La4MnSe7 [Cm] by r2SCAN+rVV10 -> magnetic moment 0.0 μB per atom
CrVO4-type vanadium(III) orthophosphate [Cmcm] by r2SCAN+U -> magnetic moment 0.0 μB per atom
Cd2Zn [Fm-3m] by r2SCAN -> magnetic moment 0.0 μB per atom
MoNiB2 [Pnma] by r2SCAN -> magnetic moment 0.0 μB per atom
Zn2MnWN4 [I-42m] by r2SCAN -> magnetic moment 0.0 μB per atom
BaIrO4 [P-1] by r2SCAN (remark: the magnetic order is undecided) -> magnetic moment 0.0 μB per atom
RuPtCoNi2Al3 [R3m], SL with (m, n) = (1, 1) by LDA -> magnetic moment 0.2 μB per atom
NiScO3 [Cmcm] by r2SCAN+U -> magnetic moment 0.0 μB per atom
Nb2MoCo [P4/mmm] by r2SCAN -> magnetic moment 0.3 μB per atom
ScZr2Zn9 [R-3m] by r2SCAN -> magnetic moment 0.2 μB per atom
TlCuCr4Se8 [F-43m] by r2SCAN -> magnetic moment 0.9 μB per atom
SrY [P-3m1] by r2SCAN -> magnetic moment 0.4 μB per atom
CuAuF4 [P-1] by r2SCAN -> magnetic moment 0.0 μB per atom
Sm2GeO5 [C2/c] by r2SCAN (remark: 4f moments left out) -> magnetic moment 0.0 μB per atom
Cr5Ge [Cmmm] by r2SCAN -> magnetic moment 0.0 μB per atom
SrNp2N4 [Cmcm] by r2SCAN -> magnetic moment 0.0 μB per atom
Cs2TcCl5F [I4mm] by r2SCAN+rVV10 -> magnetic moment 0.0 μB per atom
PdCu2Sb2 [P6_3/mmc] by r2SCAN+rVV10 -> magnetic moment 0.0 μB per atom
Ce3Ga4Cl [I4/mcm] by r2SCAN -> magnetic moment 0.4 μB per atom
ordered VI1.25Br0.75 [Cm] by HSE06+D3(BJ) (remark: not the ground state) -> magnetic moment 1.0 μB per atom
Ag2Sn2Te3 [P2_1/c] by r2SCAN+rVV10 -> magnetic moment 0.0 μB per atom
InAlBi2 [I-42d] by r2SCAN -> magnetic moment 0.0 μB per atom
RbNa2Mn3(P2O7)2Cl [C2/c] by r2SCAN+U -> magnetic moment 0.0 μB per atom
MnCo3 [Pmmn] by r2SCAN -> magnetic moment 2.2 μB per atom; vs expt.: Co0.75Mn0.25 (alloy, Fm-3m): saturation moment per atom 0.5 μB (magnetisation)